Calculated properties

We ran r2SCAN meta-GGA on PdAuO2 (C2/m) and found that its compression modulus is 125 GPa.
When LaY₂B₆ (R3̄m, No. 166) is calculated with PET-OMat-S (machine-learned potential), the compression modulus is 133 GPa.
When Ca₂Zr₃O₈ (R3̄m, No. 166) is calculated with r2SCAN meta-GGA, the compression modulus is 121 GPa.
When Cs2TaCl4I2 (I4/mmm) is calculated with PET-MAD-S 1.6 (machine-learned potential), the compression modulus is 11 GPa.
When Ba₃InAs₃ (Pnma, No. 62) is calculated with r2SCAN+rVV10, the compression modulus is 35 GPa.
When Ti5SiSb2 (I4/mcm) is calculated with r2SCAN+rVV10, the compression modulus is 135 GPa.
We ran r2SCAN+U on Mg₂Mn₂Ta₂O₉ (P3̄c1, No. 165) and found that its compression modulus is 161 GPa.
Measurements on K2Mg(CO3)2 (R-3m) find a bulk modulus of 57 GPa (single crystal, synchrotron single-crystal XRD in a diamond-anvil cell). We ran optB88-vdW, Reuss's bound, as under hydrostatic pressure on K₂Mg(CO₃)₂ (potassium magnesium carbonate) (R3̄m, No. 166) and found that its compression modulus is 56 GPa.